DFT results

β-(Al0.75In0.25)2O3/β-(Al0.25Ga0.75)2O3 heterojunction (substrate: β-(Al0.25Ga0.75)2O3(−201))
functional: a dielectric-dependent hybrid + spin-orbit coupling
electron barrier from the first layer into the second: -0.575 eV
calculated first layer's gap: 6.102 eV
calculated second layer's gap: 5.554 eV

double perovskite Sr2MgMoO6 in I4/m, negative charge carriers (e⁻)
functional: r²SCAN + spin-orbit coupling
Seebeck coefficient at 300 K (doping 1e+18 per cm³): -633 μV/K
Seebeck coefficient at 300 K (doping 1e+19 per cm³): -436 μV/K
Seebeck coefficient at 300 K (doping 1e+20 per cm³): -246 μV/K
Seebeck coefficient at 300 K (doping 1e+21 per cm³): -99 μV/K

monoclinic K3(HF)2(HSO4)(SO4) in C2
functional: r2SCAN
electrons per atom (filled shells, K 3p): 6.0
band centre from the valence band top (filled shells, K 3p): -10.68 eV
electrons per atom (filled shells, H 1s): 0.3
band centre from the valence band top (filled shells, H 1s): -7.50 eV
electrons per atom (filled shells, S 3p): 1.3
band centre from the valence band top (filled shells, S 3p): -5.74 eV

La5NiPb3 in P63/mcm
functional: r2SCAN
magnetisation: 0.030 T
spin polarisation at Fermi level: 42 %

orthorhombic Nb2FeSi2 in Immm
functional: r2SCAN
bulk modulus: 200 GPa

Li2ZnCl4 in Pnma
functional: r2SCAN
remark: without LO-TO splitting
top optical phonon: 350 cm⁻¹
lab value: Li2ZnCl4 (Fd-3m): highest zone-centre phonon 291 cm⁻¹ (powder, FT-Raman spectroscopy)

rhombohedral Y2RuAl3 in R-3m, Ru-99 Mossbauer data
functional: r2SCAN
isomer shift against Ru metal (Ru): -0.33 mm/s
quadrupole coupling (Ru): 0.24 mm/s
field gradient Vzz (Ru): 3.12 ×10²¹ V/m²
field gradient's asymmetry (Ru): 0.00

trigonal Mg4SiGeO8 in P3m1
functional: LDA
remark: doubtful: it includes the strain energy of another functional's geometry
energy of formation: -2.89 eV per atom

monoclinic Rb2Hg3Sn2S8 in P21/c
functional: HSE06
calculated band gap: 2.74 eV
lab value: Rb2Hg3Sn2S8 (monoclinic): band gap 2.4 eV

trigonal SrCaMg4N4 in P-3m1
functional: HSE06
calculated least direct gap: 3.07 eV
calculated band gap with spin-orbit coupling: 3.07 eV
density: 3.42 g/cm³
energy above competing phases: 3 meV/atom

orthorhombic Ge2H6O2Se in Cmcm
functional: PBEsol+D3(BJ)
remark: doubtful
hole mass (harmonic mean over directions): 1.257 m_e

tetragonal HfZr2TiO8 in P-42m, (100) biaxial strain, ε∥ = +1%, ε⊥ = 0
functional: r2SCAN
lowest optical phonon at the zone centre (negative if imaginary): 103.3 cm⁻¹
mean electronic relative permittivity: 5.240
long-wavelength refractive index (mean over directions): 2.289

Co5Ga in C2/m
functional: r2SCAN
largest atomic moment: 1.86 μB
magnetisation: 1.46 T
size of the spin polarisation at Fermi level: 57 %
lead of parallel spins over the best other order: 62 meV per magnetic atom

PuICl in P3m1
functional: HSE06
calculated band gap: 0.52 eV

tetragonal Pd4Pt4Cu in I4/mmm
functional: r2SCAN
mean interband ε2 from 800 to 2500 nm: 61

tetragonal Sr2Th5V8O32 in P-4
functional: r2SCAN
energy of formation: -3.20 eV per atom